Calculated properties

B2NP (P3m1), under 1.5 GPa
functional: PBEsol
lowest optical phonon at the zone centre (negative if imaginary): 265.7 cm⁻¹

trirutile-type magnesium tantalate
functional: HSE06
calculated least direct gap: 4.48 eV
measured: band gap 4.28 eV (absorption edge in optical transmission)

calcium thioaluminate (CaAl2S4) (I-4)
functional: r2SCAN
volume: 23.2 Å³ per atom

AlBP2 (R3m)
functional: PBE
calculated band gap: 0.58 eV

HfTaNbC3 (I4mm)
functional: PET-OMAD-S (machine-learned potential)
shear modulus (Hill average): 160.0 GPa
Young's modulus (Hill average): 400.6 GPa
elastic constant C11: 474.4 GPa
elastic constant C12: 227.6 GPa
elastic constant C13: 105.4 GPa
elastic constant C33: 599.4 GPa

Ba2CuO2Cl (R-3m), +1.5% uniaxial deformation along [0001]
functional: PET-MAD-S 1.6 (machine-learned potential)
remark: without LO-TO splitting
highest zone-center phonon frequency: 647 cm⁻¹

K2CaMgF6 (Fm-3m)
functional: PBEsol
mean electronic relative permittivity: 2.097
long-wavelength refractive index (mean over directions): 1.448
birefringence (extraordinary less ordinary index): 0.000

ThNiP2 (P4/nmm)
functional: r2SCAN
remark: the magnetic order is undecided
largest atomic moment: 0.24 μB
magnetisation: 0.00 T
size of the spin polarisation at Fermi level: 0.0 %
lead of parallel spins over the best other order: -0.6 meV per magnetic atom

zinc-blende CdTe (F-43m), +3% biaxial strain in the (001) plane, other dimensions held
functional: LDA
energy relative to the unstrained cell: 16.27 meV/atom
mean in-plane stress, positive in tension: 2.626 GPa

LaMgSi2 (I41/amd)
functional: PBE
formation energy: -0.58 eV per atom

Tb3InN (Pm-3m)
functional: r2SCAN
remark: 4f moments left out
net magnetic moment: 0.00 μB per atom

TiMoN (P3m1)
functional: r2SCAN
density of states within about 0.2 eV of the Fermi level: 0.415 states/eV per atom
mean Fermi velocity: 4.970 10⁵ m/s

Fe2MnSi (P4/mmm)
functional: r2SCAN
net magnetic moment: 1.80 μB per atom
measured: Fe2MnSi (Fm-3m): saturation moment per atom 0.525 μB (magnetization)

ThTe2I2 (C2/m)
functional: r2SCAN+D4
density: 6.00 g/cm³
energy above competing phases: -14 meV/atom

Mn3Fe6Ga3Ge2 (Amm2)
functional: r2SCAN
remark: the magnetic order is undecided
net magnetic moment: 1.30 μB per atom

Zn4PtO5 (P42/mmc), temperature: 300
functional: Boltzmann equation in PET-MAD, on a structure that the potential relaxed and DFT didn't
mean lattice thermal conductivity at 300 K by the Boltzmann equation in a learned potential: 24.85 W/(m K)
lattice thermal conductivity in its best direction at 300 K by the Boltzmann equation in a learned potential: 28.49 W/(m K)
lattice thermal conductivity in its worst direction at 300 K by the Boltzmann equation in a learned potential: 17.57 W/(m K)
ratio of the best direction's lattice thermal conductivity to the worst's at 300 K by the Boltzmann equation in a learned potential: 1.62
mean lattice thermal conductivity with one isotope of each element at 300 K by the Boltzmann equation in a learned potential: 26.67 W/(m K)
mean width of the phonons, as a share of their frequency, at 300 K by the Boltzmann equation in a learned potential: 0.6 %